Calculated properties

KCe(SO4)2·H2O (P2_1/c, monoclinic) by r²SCAN+U => bulk over shear modulus 2.03, longitudinal sound speed 4.20 km/s, transverse sound speed 2.29 km/s, mean sound speed 2.55 km/s, Debye temperature 322 K, minimum lattice thermal conductivity 0.88 W/(m K)
gallium aluminum telluride GaAlTe3 (Cc, monoclinic) by r²SCAN+rVV10 => bulk over shear modulus 1.58, longitudinal sound speed 3.35 km/s, transverse sound speed 1.96 km/s, mean sound speed 2.17 km/s, Debye temperature 205 K, minimum lattice thermal conductivity 0.41 W/(m K)
calcium tin telluride Ca5Sn2Te2 (Cmce, orthorhombic) by r²SCAN+rVV10 => bulk over shear modulus 1.49, longitudinal sound speed 4.35 km/s, transverse sound speed 2.59 km/s, mean sound speed 2.87 km/s, Debye temperature 274 K, minimum lattice thermal conductivity 0.55 W/(m K)
intermetallic Ca5Ga4 (C2/m, monoclinic) by r2SCAN (remark: metallic, and in good metals electrons carry most of the heat) => bulk over shear modulus 1.64, longitudinal sound speed 4.49 km/s, transverse sound speed 2.60 km/s, mean sound speed 2.89 km/s, Debye temperature 286 K, minimum lattice thermal conductivity 0.60 W/(m K)
molybdenum germanide Mo5Ge3 (I4/mcm, tetragonal) by r2SCAN (remark: metallic, and in good metals electrons carry most of the heat) => bulk over shear modulus 2.19, longitudinal sound speed 6.22 km/s, transverse sound speed 3.31 km/s, mean sound speed 3.70 km/s, Debye temperature 447 K, minimum lattice thermal conductivity 1.2 W/(m K)
monoclinic cerium disilicate by r²SCAN+U => bulk over shear modulus 2.44, longitudinal sound speed 5.30 km/s, transverse sound speed 2.73 km/s, mean sound speed 3.06 km/s, Debye temperature 376 K, minimum lattice thermal conductivity 1.0 W/(m K)
C4H2CoN2O5S (P21) by r²SCAN+rVV10 => bulk over shear modulus 2.13, longitudinal sound speed 4.77 km/s, transverse sound speed 2.56 km/s, mean sound speed 2.86 km/s, Debye temperature 386 K, minimum lattice thermal conductivity 1.1 W/(m K)
π-yttrium borate by r2SCAN => bulk over shear modulus 1.72, longitudinal sound speed 8.33 km/s, transverse sound speed 4.76 km/s, mean sound speed 5.29 km/s, Debye temperature 711 K, minimum lattice thermal conductivity 2.0 W/(m K)
SrScS2F (P4/mmm, tetragonal) by r2SCAN => bulk over shear modulus 1.70, longitudinal sound speed 6.36 km/s, transverse sound speed 3.65 km/s, mean sound speed 4.05 km/s, Debye temperature 440 K, minimum lattice thermal conductivity 1.0 W/(m K)
Pr3AsS5Cl2 (Cc, monoclinic) by r2SCAN => bulk over shear modulus 2.33, longitudinal sound speed 4.47 km/s, transverse sound speed 2.33 km/s, mean sound speed 2.61 km/s, Debye temperature 267 K, minimum lattice thermal conductivity 0.60 W/(m K)
Cr2B (I4/mcm) by r2SCAN (remark: metallic, and in good metals electrons carry most of the heat) => bulk over shear modulus 1.53, longitudinal sound speed 9.23 km/s, transverse sound speed 5.45 km/s, mean sound speed 6.04 km/s, Debye temperature 857 K, minimum lattice thermal conductivity 2.5 W/(m K) [expt.: Cr2B (Cr2B intermetallic, Fddd): Debye temperature = 804 K (calorimetric, heat capacity)]
barium pyroarsenate (P-1, triclinic) by r2SCAN => bulk over shear modulus 2.12, longitudinal sound speed 3.89 km/s, transverse sound speed 2.09 km/s, mean sound speed 2.33 km/s, Debye temperature 272 K, minimum lattice thermal conductivity 0.69 W/(m K)
ordered VW0.5Mo0.5 (Fm-3m, cubic) by r2SCAN (remark: metallic, and in good metals electrons carry most of the heat) => bulk over shear modulus 3.91, longitudinal sound speed 5.49 km/s, transverse sound speed 2.40 km/s, mean sound speed 2.71 km/s, Debye temperature 331 K, minimum lattice thermal conductivity 0.97 W/(m K)
C20H22N4O6 (P-1, triclinic) by r²SCAN+rVV10 => bulk over shear modulus 3.21, longitudinal sound speed 3.60 km/s, transverse sound speed 1.69 km/s, mean sound speed 1.90 km/s, Debye temperature 272 K, minimum lattice thermal conductivity 0.90 W/(m K)
intermetallic RuPt3 (P4/nmm, tetragonal) by r2SCAN (remark: metallic, and in good metals electrons carry most of the heat) => bulk over shear modulus 3.15, longitudinal sound speed 4.60 km/s, transverse sound speed 2.18 km/s, mean sound speed 2.45 km/s, Debye temperature 297 K, minimum lattice thermal conductivity 0.83 W/(m K)
intermetallic SrHfZn4 (P6/mmm, hexagonal) by r2SCAN (remark: metallic, and in good metals electrons carry most of the heat) => bulk over shear modulus 1.54, longitudinal sound speed 4.20 km/s, transverse sound speed 2.48 km/s, mean sound speed 2.75 km/s, Debye temperature 299 K, minimum lattice thermal conductivity 0.68 W/(m K)
orthorhombic barium chloride by r²SCAN+rVV10 => bulk over shear modulus 2.48, longitudinal sound speed 3.75 km/s, transverse sound speed 1.92 km/s, mean sound speed 2.15 km/s, Debye temperature 209 K, minimum lattice thermal conductivity 0.45 W/(m K)
La5Ag4Ga (P4/mmm) by r2SCAN (remark: metallic, and in good metals electrons carry most of the heat) => bulk over shear modulus 3.13, longitudinal sound speed 3.28 km/s, transverse sound speed 1.55 km/s, mean sound speed 1.75 km/s, Debye temperature 172 K, minimum lattice thermal conductivity 0.39 W/(m K)
SrMgMn(PO4)2 (P-1) by r²SCAN+U => bulk over shear modulus 2.43, longitudinal sound speed 5.78 km/s, transverse sound speed 2.98 km/s, mean sound speed 3.33 km/s, Debye temperature 432 K, minimum lattice thermal conductivity 1.2 W/(m K)
Fe2RhPt (Cmmm) by r2SCAN (remark: metallic, and in good metals electrons carry most of the heat) => bulk over shear modulus 2.25, longitudinal sound speed 5.22 km/s, transverse sound speed 2.76 km/s, mean sound speed 3.09 km/s, Debye temperature 386 K, minimum lattice thermal conductivity 1.1 W/(m K)
intermetallic NbNi2Zn3 (P4/mmm, tetragonal) by r2SCAN (remark: metallic, and in good metals electrons carry most of the heat) => bulk over shear modulus 3.05, longitudinal sound speed 5.23 km/s, transverse sound speed 2.50 km/s, mean sound speed 2.81 km/s, Debye temperature 356 K, minimum lattice thermal conductivity 1.0 W/(m K)
intermetallic CaPd2In (P6_3/mmc, hexagonal) by r2SCAN (remark: metallic, and in good metals electrons carry most of the heat) => bulk over shear modulus 2.21, longitudinal sound speed 3.88 km/s, transverse sound speed 2.06 km/s, mean sound speed 2.30 km/s, Debye temperature 250 K, minimum lattice thermal conductivity 0.59 W/(m K)
Cu3TaSe2S2 (Cmm2, orthorhombic) by r2SCAN => bulk over shear modulus 1.56, longitudinal sound speed 3.64 km/s, transverse sound speed 2.14 km/s, mean sound speed 2.37 km/s, Debye temperature 253 K, minimum lattice thermal conductivity 0.57 W/(m K)
La3PTe2 (P-3m1) by r²SCAN+rVV10 (remark: metallic, and in good metals electrons carry most of the heat) => bulk over shear modulus 1.89, longitudinal sound speed 4.25 km/s, transverse sound speed 2.37 km/s, mean sound speed 2.64 km/s, Debye temperature 248 K, minimum lattice thermal conductivity 0.50 W/(m K)